DFT results

According to HSE06, KSrNb2O6F (space group #71) has a HSE06 lattice thermal conductivity in the a direction at 300 K from the phonon BTE of 3.93 W m-1 K-1, a BTE-calculated LTC along the b axis at 300 K using HSE06 of 3.48 W m-1 K-1, a c-axis lattice thermal conductivity at 300 K from the Boltzmann transport equation with HSE06 of 1.11 W m-1 K-1, a κ-weighted median phonon MFP (HSE06, BTE, 300 K) of 3.5 nm, an isotopically pure mean κ_L at 300 K (HSE06, BTE) of 2.84 W m-1 K-1 and a four-phonon scattering fraction for heat-carrying phonons at 300 K (BTE, HSE06) of 15.6 %.
According to HSE06, ScGaI (space group #164) has a bandgap calculated with spin–orbit coupling (SOC) of 0.00 eV.
According to PBEsol, Na2CaHfTe4 (space group #10) has an E_form of -1.05 eV per atom.
According to r2SCAN, Y2Ru2Zn15 (space group #166) has an E_form of -0.26 eV per atom.
At the r2SCAN + spin-orbit coupling level, NiTa8C4S8 (space group #166) shows an orbital contribution to the Ni magnetic moment with spins oriented along the c axis of 0.063 μ_B and a nickel orbital moment m_orb for S ∥ a of 0.062 μ_B.
At the r2SCAN level, Ni2Rh2Zn3 (space group C2/m) shows a mean Bader basin volume V_Bader of Ni of 11.7 Å^3, a mean Bader basin volume V_Bader of Rh of 16.0 Å^3 and a mean Bader basin volume V_Bader of Zn of 10.9 Å^3.
At the r2SCAN level, ZrIr (space group #11) shows a reflectivity for light of wavelength 450 nm of 51 %, a reflectivity for light of wavelength 550 nm of 51 %, a reflectivity for light of wavelength 633 nm of 55 % and a reflectivity for light of wavelength 650 nm of 55 %.
At the HSE06 level, a Fe_Zr center in AlB2-type ZrB2 (space group #191) (1 in 8) shows an energy of substitution of 3.93 eV.
At the r2SCAN level, VNi6 (space group #166) shows a main component V_zz of the EFG tensor at V of 0.57 ×10²¹ V/m², an EFG asymmetry (V) of 0.00, an unsigned quadrupole coupling constant (QCC) of V of 0.719 MHz and a highest nuclear quadrupole resonance frequency of vanadium of 0.154 MHz.
At the PBEsol level, a neutral In_As center (site 1 of 3) in In8P4As3Sb (space group #156) (48-atom cell, from the pure elements) (remark: doubtful) shows a formation energy of 2.00 eV.
At the PET-OMAD-S (machine-learned potential) level, BiTeO (space group I4/mmm) shows a volume per atom of 23.3 Å^3/atom.
According to N12, CoAu5 (space group #65) (remark: not the ground state) has a volume per atom of 16.4 Å^3/atom.
When unstrained Sn (Fd-3m) is measured, the volume is 34.19 Å³/atom (diffraction). At the GFN1-xTB (tight binding) level, gray tin (Sn) (-1% biaxial strain in the (111) plane) shows a volume per atom of 34.0 Å^3/atom.
At the r2SCAN level, Na2ZnO2 (space group #14) (at 300 K) shows a size of cubic forces relative to harmonic forces in per cent for classical thermal motion of 25, a 100 × τ_4ph⁻¹/τ_total⁻¹ for heat-carrying modes of 11 and a 100 × κ_C/(κ_P + κ_C) of 20.
At the r2SCAN+rVV10 level, the WSi2(101) [I4/mmm]/CuGaS2(110) [I-42d] interface (remark: this method failed a lab check: work of separation) shows a work of separation W_sep of 1.40 J/m².
According to r2SCAN, Zr5SnP2 (space group #140) has a reflectivity for light of wavelength 450 nm of 44 %, a reflectivity for light of wavelength 550 nm of 46 %, a reflectivity for light of wavelength 633 nm of 50 % and a reflectivity for light of wavelength 650 nm of 51 %.
At the r2SCAN+U level, FeIn(BO3)2(01-12) surface (space group #148) (half a layer of O termination above half a layer of B2O2, half a layer of O and FeIn, from the bulk band edges) shows a surface ionization potential of 7.90 eV.
At the r2SCAN+D3(BJ) level, AsSeCl (space group #12) (at 3 GPa) shows a lowest optical-branch frequency at the BZ center (negative for an imaginary mode) of 62.17 cm^-1.
At the HSE06 + spin-orbit coupling level, hole carriers in baddeleyite-type NbON (space group #14) shows a maximum power factor per unit relaxation time (PF/τ) at 300 K of 17 ×10¹⁰ W/(m K² s), a maximum power factor per unit relaxation time (PF/τ) at 600 K of 46 ×10¹⁰ W/(m K² s) and a maximum power factor per unit relaxation time (PF/τ) at 900 K of 64 ×10¹⁰ W/(m K² s).
According to r2SCAN+rVV10 with HSE06 band edges, a V_Te center in ZnAlSbTe (space group #160) (remark: further charges may be stable) has a trap level E_t − E_v (2+/0) of 0.46 eV, a trap depth E_c − E_t (2+/0) of 1.59 eV, a trap level E_t − E_v (0/2−) of 1.23 eV and a trap depth E_c − E_t (0/2−) of 0.82 eV.
At the r2SCAN + spin-orbit coupling level, electrons in KAlH4P4O14 (space group P-1) shows a Seebeck coefficient (1e+18 cm⁻³ doping, 600 K) of -500 μV K⁻¹, a Seebeck coefficient (1e+19 cm⁻³ doping, 600 K) of -304 μV K⁻¹ and a Seebeck coefficient (1e+20 cm⁻³ doping, 600 K) of -129 μV K⁻¹.
At the r2SCAN+rVV10 level, LaAs2 (space group Cmce) shows a reflection dip wavelength λ_dip of 440 nm and a reflectance at the local minimum of the reflection spectrum of 34 %.
According to r2SCAN, Y4RuIr2 (space group #166) has a D(E) averaged from about 0.4 eV below to about 0.4 eV above E_F of 0.517 states/eV per atom.
At the LMBJ level, PbPtO3 (space group #63) (on the lattice of BaPtO3) shows a directional harmonic mean hole mass ⟨1/m_h*⟩⁻¹ of 1.000 m_0.
According to r2SCAN, Sr2RhIr3Sn4 (space group #115) has a bulk modulus K of 112 GPa.
At the r2SCAN+rVV10 level, rock-salt AmSb shows a C11 of 133 GPa, a C12 of 8.1 GPa and a C44 of 11.1 GPa.
At the ωB97X level, AlGa3P2As2 (space group R3m) shows a computed lowest direct bandgap of 6.779 eV.
In the lab, Cu3SbS4 (I-42m) shows a formation enthalpy of -200 kJ/mol, or -0.259 eV/atom (298 K, EMF). According to PBEsol, famatinite (Cu3SbS4) has an E_form of -0.26 eV per atom.
At the r2SCAN level, FrLiF2 (space group #15) shows a computed smallest direct band-gap energy E_g,dir of 6.58 eV, a bandgap calculated with spin–orbit coupling (SOC) of 6.40 eV and a computed spin-orbit-corrected direct band-gap energy of 6.40 eV.
According to MACE-MPA-0 (machine-learned potential), Mo4CoNi3Si4 (space group #6) has a lowest optical-branch frequency at the BZ center (negative for an imaginary mode) of 118.7 cm^-1.
At the r2SCAN with HSE06 band edges level, an Al_Zn center in K2Zn(H2P2O7)2·2H2O (space group #2) (in the growth that favours it most) (remark: further charges may be stable) shows an E_f(q = +1, E_F = E_VBM) of -2.93 eV.
According to rev-vdW-DF2, AuInTeSe (space group #99) has a D(E) averaged from about 0.2 eV below to about 0.2 eV above E_F of 0.415 states/eV per atom.